Calculated properties

Compound & Space group & Case & Theory & Remark & Result & measured \\
\hline
GaSeBr$_7$ & Pc, No. 7 & ε_[100] = +1%, uniaxial & r2SCAN+D3(BJ) & - & cell length a 6.618 Å; b 6.485 Å; cell length c 14.51 Å; volumetric mass density 3.854 g cm⁻³; mean nearest-neighbor separation 2.339 Å; shortest Br nearest-neighbour distance 2.327 Å & GaSeBr7 (Pc): c = 14.316 Å (single crystal, 208 K, single-crystal X-ray diffraction, on the paper's own axes) \\
Nb4ZnB & P4/mcc & - & r2SCAN meta-GGA & - & R at λ = 450 nm 55 %; R at λ = 550 nm 58 %; R at λ = 633 nm 59 %; R at λ = 650 nm 59 % & - \\
ScIrS3 & R-3 & - & r2SCAN meta-GGA & - & cell volume per atom 19 Å^3/atom & - \\
AlClI2 & P1 & - & rVV10 & - & E$_f$ -1.2 eV atom⁻¹ & - \\
AuO & C2/m & - & r2SCAN+rVV10 & - & m$_e$* 1.30 mₑ & - \\
Ba$_3$Ge$_2$Si & Pnma, No. 62 & - & r2SCAN meta-GGA & - & plasma frequency ω$_p$ 1.01 eV; v$_F$,rms 1.74 ×10⁵ m/s; electrical resistivity times electron MFP 95.7 ×10⁻¹⁶ Ω m²; minimum plasma energy ħω_p 0.69 eV; ħω_p (max) 1.40 eV; resistivity scaling figure of merit ρλ for the best axis 59.5 ×10⁻¹⁶ Ω m² & - \\
CrTeBr & P3m1, No. 156 & - & HSE06 hybrid DFT & - & theoretical 1L band gap 1.28 eV & - \\
Gd2GeO5 & Pnma & - & HSE06 hybrid DFT & - & theoretical smallest direct band-gap energy E$_g$,dir 5.48 eV & - \\
P4$_2$/mnm MnO$_2$(110) on a P$\bar{4}$m2 InGaSb$_2$(100) [zincblende (110)] substrate & - & - & r2SCAN+rVV10 with HSE06 band edges & - & valence band step from InGaSb$_2$ to MnO$_2$ -1.64 eV; conduction band step from InGaSb$_2$ to MnO$_2$ 0.02 eV & - \\
alpha-ZnP2O6 & C2/c & interstitial Zn, in the growth that favours it most & r2SCAN with HSE06 band edges & further charges may be stable & defect formation energy with E$_F$ halfway between the VBM and CBM 1.57 eV & - \\
Ca$_2$YNpN$_4$ & P2/m, No. 10 & - & r2SCAN meta-GGA & - & average QTAIM atomic volume of Ca 12.4 Å³; average QTAIM atomic volume of Y 12.9 Å³; average QTAIM atomic volume of Np 16.2 Å³; average QTAIM atomic volume of N 16.2 Å³ & - \\
Sr3SnOS4 & Pa-3 & - & r2SCAN meta-GGA & - & volumetric mass density 3.98 g cm⁻³; energy relative to competing phases 22 meV/atom; E$_{coh}$ 4.61 eV atom⁻¹ & - \\
Al$_2$SiO$_5$ & C2/c, No. 15 & - & HSE06 hybrid DFT & - & theoretical band gap E$_g$ 8.0 eV & Al2SiO5 (Pnma): band gap 9.1 eV (single crystal, XPS valence edge plus core-level electron energy loss onset) \\
Hf$_2$PtNiGe$_2$ & R3m, No. 160 & cell parameters taken from Ti$_2$PtNiGe$_2$ & HSE06 hybrid DFT & - & mean nearest-neighbor separation 2.451 Å; d$_{avg}$ (Hf site to first-shell neighbours) 2.649 Å & - \\
Pd$_3$B & P6$_3$22, No. 182 & - & r2SCAN meta-GGA & - & density of states at the Fermi level 0.34 per eV per atom & - \\
CrN & I4/mmm & - & PBEsol+DMFT & - & largest local d moment surviving at long times in the paramagnet 2.672 Bohr magnetons; largest instantaneous d-shell magnetic moment 2.920 Bohr magnetons & - \\
YCuZnAs2 & P3m1 & - & r2SCAN meta-GGA & - & lattice thermal conductivity along the most conductive direction at 300 K (BTE, r2SCAN) 4.14 W/m·K & - \\
RuPt2AgAu4 & R-3m & - & r2SCAN meta-GGA & - & electronic density of states near the Fermi level (within about 0.2 eV) 0.505 states/eV per atom; DOS spin polarization near E$_F$ -45.27 %; maximum site-projected spin moment 2.180 Bohr magnetons & - \\
Cs$_2$MgPu$_2$S$_6$ & C2/m, No. 12 & - & r2SCAN+rVV10 & - & volume magnetization μ$_{0M}$ 0.28 T & - \\
Al$_2$TiN$_3$ & P$\bar{3}$m1, No. 164 & - & r2SCAN meta-GGA & - & net spin moment 0.0 μ_B/atom & - \\
Cs$_4$Ga$_2$Se$_5$ & P$\bar{1}$, No. 2 & - & r2SCAN+rVV10 & - & c$_v$ at 298 K 0.249 J g⁻¹ K⁻¹ & - \\
film of P6$_3$/mcm Zr$_5$Ge$_3$(0001) on R$\bar{3}$c Al$_2$O$_3$(0001) & - & - & r2SCAN+rVV10 & - & shortest nearest-neighbour distance across the interface 2.28 Å; interface dipole (ID) -0.0240 eV & - \\
Mg$_3$ZnO$_4$ & Pm$\bar{3}$m, No. 221 & magnesium vacancy, at the chemical potential limit most favorable to the defect & r2SCAN with HSE06 band edges & further charges may be stable & defect formation energy at the valence band maximum (q = -1) 4.21 eV; defect formation energy at the valence band maximum (q = -2) 4.79 eV & - \\
HgBeS$_2$ & I$\bar{4}$2d, No. 122 & neutral mercury vacancy, in the mercury-rich limit & r2SCAN meta-GGA & - & E$_f$ 2.7 eV & - \\
Al$_4$BAs$_4$Sb & R3m, No. 160 & - & GGA-PBEsol & - & E$_f$ -0.1 eV atom⁻¹ & - \\
Mn$_5$SiB$_2$ & I4/mcm, No. 140 & - & r2SCAN meta-GGA & - & largest atomic magnetic moment 2.39 Bohr magnetons; volume magnetization μ$_{0M}$ 1.39 T; magnitude of the spin polarization at the Fermi level 44 %; FM stabilisation energy against the most favourable competing order 56 meV per magnetic atom & saturation moment per atom 0.7662 μB (polycrystal, 5 K, SQUID magnetometry) \\
YAg3S3 & R-3 & - & r2SCAN meta-GGA & - & bulk modulus 72 GPa & - \\
CaCu2Si2 & I4/mmm & - & r2SCAN meta-GGA & - & vib. free energy (50 K) 39 meV/atom; vib. free energy (100 K) 37 meV/atom; vib. free energy (200 K) 23 meV/atom; vib. free energy (298 K) -2 meV/atom; vib. free energy (600 K) -118 meV/atom; vib. free energy (1000 K) -330 meV/atom & - \\
Ga$_4$V$_2$O$_{11}$ & P2$_1$/c, No. 14 & - & HSE06 hybrid DFT & - & theoretical band gap E$_g$ 4.2 eV & - \\
ilmenite-type NaNbO3 & R-3 & - & SOGGA11 & - & cell volume per atom 14 Å^3/atom & volume 12.83 Å³/atom (diffraction) \\
BiInSe$_2$ & R3m, No. 160 & conduction electrons & r2SCAN + SOC & The undoped crystal's own electrons and holes change the coefficient by 10 μV/K or more up to 10¹⁸ per cm³ at 300 K, up to 10¹⁹ at 600 K and up to 10²⁰ at 900 K, and the second set's often at heavier doping and lower temperature too. Those values, of which some even have their sign reversed, hang on the gap, and on giving electrons and holes the same relaxation time. r2SCAN usually makes a gap too narrow. HSE06 gives these bands a gap of 0.20 eV & thermoelectric power (TEP) at 900 K with doping of 1e+18 per cubic centimetre 24 μV/K; thermoelectric power (TEP) at 900 K with doping of 1e+19 per cubic centimetre -53 μV/K; thermoelectric power (TEP) at 900 K with doping of 1e+20 per cubic centimetre -205 μV/K; thermoelectric power (TEP) at 900 K with doping of 1e+21 per cubic centimetre -102 μV/K & - \\
BaP2O6 & P-31m & - & r2SCAN+D4 & - & m$_e$* 0.64 mₑ & - \\